Computed values

Compound	Space group	Case	Theory	Calculated energy gap [eV]	experimental value
AlZr$_4$S$_8$	F$\bar{4}$3m	-	HSE06	0.00	-
orthorhombic YP$_5$O$_{14}$	-	-	HSE06	7.69	-
C₆H₁₂AgN₂O₈	P1̄, no. 2	-1.2% biaxial strain in the (001) plane	HSE06+D3(BJ)	0.00	-
orthorhombic Ba$_2$In$_2$O$_5$	-	-	DD-r2SCANH with spin-orbit coupling	3.10	optical gap = 2.94 eV (at an unstated temperature, by diffuse reflectance spectroscopy, on a polycrystal)
ZnGa$_4$S$_7$	C2	-	r2SCAN	2.60	-
CsIrS₂	P3̄m1	-	HSE06	2.22	-
Mg$_7$Bi$_3$N$_2$	Cmmm	-	r2SCAN+rVV10	0.00	-
BeCd$_4$Se$_3$Te$_2$	Imm2	under an applied pressure of 3 GPa	HSE06	1.50	-
PtTeO4	P42/m	-	r2SCAN	1.28	-
C10H8Cl2Fe	C2/c	-	HSE06	4.89	-
SrRh(PO4)2	C2/m	-	HSE06	1.58	-
Zr2O	P-3m1	(11-20) surface, 6.5 Å film	HSE12	0.00	-
CaMg$_7$	P$\bar{6}$m2	-	r2SCAN	0.00	-
In$_2$Al$_2$PSbAs$_2$	Pm	-	DD-PBE0+SOC	0.97	-
CaMgPI	P$\bar{3}$m1	-	HSE06	2.69	-
RhGeSe$_4$	C2/m	-	r2SCAN+rVV10	0.00	-
Na$_3$CoO$_4$	Fmm2	-	r2SCAN+U	1.15	-
Ba$_5$Ag$_3$	I4/mcm	-	r2SCAN	0.00	-
Tl$_4$PbTe$_3$	I4/mcm	at the r2SCAN+rVV10 geometry	LC-ωPBE	3.76	band gap = 0.19 eV (tetragonal, single crystal, ellipsometry / UV-vis diffuse reflectance)
Zn$_2$AlIn$_3$O$_8$	R$\bar{3}$m	-	PBEsol	1.65	-
K$_2$SnTeO$_6$	R3	-	HSE06	4.39	-
BaMgIr	P4/nmm	-	r2SCAN	0.00	-
Ti$_4$SnBiN$_2$	P$\bar{6}$m2	(11$\bar{2}$0) surface, film thickness 6.4 Å	HSE06	0.00	-
CsRbZrCl$_6$	P$\bar{3}$1c	-	r2SCAN+rVV10	4.15	-